DFT results

Task: estimate the HSE06 result for Cu on the Si site in Cu₂SiS₃ in Cmc2₁.
Answer: E_ZPL (electron capture, initial charge -1) 1.62 eV, reorganization energy for electron capture by the q = -1 defect 0.10 eV, peak emission energy E_em for electron capture at charge -1 (if radiative) 1.52 eV and photoluminescence linewidth at 300 K for recombination of a conduction-band electron with the defect in charge state -1 0.17 eV

Q: What does r2SCAN give for LaYZn2As2O2 in P4mm?
A: The V_zz at the Zn nucleus is 0.91 ×10²¹ V/m², the EFG asymmetry parameter η at the Zn site is 0.81, the Zn quadrupolar coupling constant C_Q (absolute value) is 2.67 MHz, the highest NQR transition frequency for Zn is 0.729 MHz, the V_zz at the O nucleus is -1.20 ×10²¹ V/m² and the EFG asymmetry parameter η at the O site is 0.18.

Q: What does r2SCAN give for Y2Mg3Zn2 in C2/m?
A: The ε_2^inter(3 eV) is 7.9 and the ε_2^inter(5 eV) is 5.1.

Q: What does r2SCAN give for CsBeAsO₄ in Pna2₁?
A: The peak electromechanical coupling k² of the shear thickness mode is 3.2 %, the largest thin-film piezoelectric coefficient e_31,f is 0.36 C/m² and the maximum energy harvesting figure of merit is 2.3 GPa.

Q: What does r2SCAN give for La₂CuS₄ in P2₁/c?
A: The convex hull distance ΔE_hull is 1 meV atom⁻¹, the cohesive energy (E_coh) is 5.26 eV atom⁻¹ and the ρ_calc is 5.02 g/cm3.

Task: estimate the r2SCAN result for Ta₂Pt in Fmmm.
Answer: volume-normalised absorption cross-section of a small spherical particle in water over 400–700 nm 11 μm²/μm³ and volume-normalised absorption cross-section of a small spherical particle in water over 700–1350 nm 4.8 μm²/μm³

Q: What does r2SCAN give for IrV₂O₆ in P321?
A: The ρ_calc is 7.36 g/cm3, the ΔE vs. competing phases is 55 meV atom⁻¹, the cohesive energy (E_coh) is 5.76 eV atom⁻¹ and the total density of states (TDOS) at E_F is 0.20 per eV per atom.

Q: What does r2SCAN give for the (021) surface of Y6RuRh5 in Cmmm (ending in half a plane of Rh over Y, Rh, Y, Rh, Y and Ru)?
A: The scalar surface stress ½ Tr f (positive if tensile) is 1.7 N/m.

Q: What does r2SCAN+rVV10 give for Z phase (NbCrN)?
A: The mean density of states in a window of roughly ±0.2 eV centred on E_F is 0.365 states/eV per atom.

Q: What does r2SCAN give for Y3Ni4B4C3 in I4/mmm?
A: The avg. Bader vol. (Y) is 13.2 Å3, the avg. Bader vol. (Ni) is 12.0 Å3, the avg. Bader vol. (B) is 6.6 Å3 and the avg. Bader vol. (C) is 15.6 Å3.

Task: estimate the r2SCAN result for MnPd₂Zn in I4/mmm.
Answer: avg. Bader vol. (Mn) 10.9 Å3, avg. Bader vol. (Pd) 17.3 Å3 and avg. Bader vol. (Zn) 11.8 Å3

Task: estimate the r2SCAN + SOC result for AgFeCr₄Se₈ in F4̄3m.
Answer: orbital moment per Ag atom (M ∥ a) 0.006 μB, orbital moment per Fe atom (M ∥ a) 0.071 μB and orbital moment per Cr atom (M ∥ a) -0.007 μB

Task: estimate the r2SCAN result for OsNbO₄ in I4₁md.
Answer: mean atomic volume 11.2 A^3/atom

Q: What does r2SCAN give for the (110) surface of 6H-SrIrO₃ in C2/c (terminated by Sr (out of SrIr), with O, half a plane of O and O beneath)?
A: The work function φ is 3.11 eV.
In experiments on SrIrO3 (orthorhombic perovskite, Pnma), the work function is 5.3 eV (film, XPS secondary electron cut-off).

Q: What does r2SCAN give for ScPd₄Al₃ in R3̄m?
A: The ρ_calc is 7.59 g/cm3, the ΔE vs. competing phases is 29 meV atom⁻¹, the cohesive energy (E_coh) is 4.82 eV atom⁻¹ and the total density of states (TDOS) at E_F is 0.39 per eV per atom.

Q: What does r2SCAN give for NbCrCo in Imma?
A: The Cr quadrupolar coupling constant C_Q (absolute value) is 6.44 MHz, the highest NQR transition frequency for Cr is 3.42 MHz, the V_zz at the Co nucleus is -3.06 ×10²¹ V/m², the EFG asymmetry parameter η at the Co site is 0.81, the Co quadrupolar coupling constant C_Q (absolute value) is 31.0 MHz and the highest NQR transition frequency for Co is 6.18 MHz.

Q: What does r2SCAN with HSE06 band edges give for TaIr on AlN(0001) (remark: this method failed its lab check)?
A: The n-SBH is 2.12 eV and the p-SBH is 3.49 eV.

Q: What does r2SCAN+rVV10 give for PbO in Cmce?
A: The convex hull distance ΔE_hull is 35 meV atom⁻¹, the cohesive energy (E_coh) is 4.21 eV atom⁻¹, the ρ_calc is 9.91 g/cm3 and the formation energy with SOC is -1.116 eV atom⁻¹.
Measurements on PbO (phase not stated) find a cohesive energy of 661.5 kJ/mol (298.15 K, atomisation enthalpy at 298 K), a density of 9.21 g/cm³ and a formation enthalpy of -217.86 kJ/mol (298 K).

Task: estimate the r2SCAN result for FeCo₆Al₅ in Cmmm (remark: without LO-TO splitting).
Answer: top zone-centre optical mode 418 1/cm

Task: estimate the r2SCAN result for CoRh₂Ir₂ in Immm.
Answer: fractional change in magnetic moment per fractional change in volume 1.61 and bulk modulus 293 GPa

Q: What does r2SCAN+rVV10 give for K₃AuSe₁₃ in P2/c?
A: The m_h at 7° to [001] is 1.3 m₀, the hole effective mass along b is 3.0 m₀ and the hole effective mass m_h* at 7° from the (100) normal is 3.9 m₀.

Q: What does r2SCAN give for Hf₅Mn₄Rh in P4/mmm?
A: The d_NN(Hf–Mn) is 2.72 Å and the d_NN(Hf–Rh) is 2.81 Å.

Q: What does r2SCAN give for Y₃Ir₂PdAl₃ in P6̄2m?
A: The computed fundamental gap including spin–orbit effects is 0.00 eV.

Task: estimate the r2SCAN result for NbCu₃ in P4/nmm.
Answer: ρ_calc 8.933 g/cm3, average nearest-neighbor distance 2.542 Å, length of lattice vector a 2.687 Å, unit-cell edge length c 14.61 Å and Cu-site bond length averaged over the 10 nearest neighbours 2.566 Å

Task: estimate the PBEsol result for CrPt in P4/mmm.
Answer: mean atomic volume 13.2 A^3/atom

Task: estimate the HSEsol result for the neutral Ca vacancy in Ca₂Pt₃Cu in R3̄m (simulation box of 24 atoms).
Answer: mean density of states in a window of roughly ±0.4 eV centred on E_F 0.367 states/eV per atom

Task: estimate the r2SCAN result for FeAl3Si2 in Pbcn.
Answer: vibrational contribution to the free energy at 50 K 51 meV atom⁻¹, vibrational contribution to the free energy at 100 K 50 meV atom⁻¹, vibrational contribution to the free energy at 200 K 40 meV atom⁻¹, vibrational contribution to the free energy at 298 K 22 meV atom⁻¹, vibrational contribution to the free energy at 600 K -73 meV atom⁻¹ and vibrational contribution to the free energy at 1000 K -257 meV atom⁻¹

Q: What does HSE06+D3 give for 1T-HfSe2 in P-3m1 (+0.8% uniaxial strain along [1-100])?
A: The computed energy gap is 1.15 eV.
When unstrained HfSe2 (1T octahedral layered, P-3m1) is measured, the band gap is 1.13 eV.

Task: estimate the HSE06 result for InGaAs₂ in R3̄m.
Answer: mean atomic volume 26.1 A^3/atom

Task: estimate the r2SCAN+rVV10 result for CeCl₃·7H₂O in P1̄.
Answer: DOS effective mass m_d* of the conduction band 23 m₀, effective density of states in the conduction band at 300 K 2.7e+21 per cm³, gap to the next-higher conduction band in the same spin channel 0.02 eV, energy separation to the opposite-spin conduction band minimum 0.87 eV, density-of-states mass m_d* for holes 27 m₀ and N_V (300 K) 3.4e+21 per cm³

Task: estimate the r2SCAN+DMFT at 600 K with a fixed double counting result for Fe₅Pt₂ in C2/m (double counting: fixed, bands: r2scan, kelvin: 600).
Answer: magnetic-ion contribution to the states at the poorer edge of the DMFT gap (0 if there is no gap or a wide band sets it) 0.00 % and mean long-time local moment on iron in dynamical mean-field theory 2.33 μB

Task: estimate the PET-OMat-S (machine-learned potential) result for Ti₂TaSn in Cmcm.
Answer: lowest ω_opt(Γ) (< 0 if imaginary) 92.15 1/cm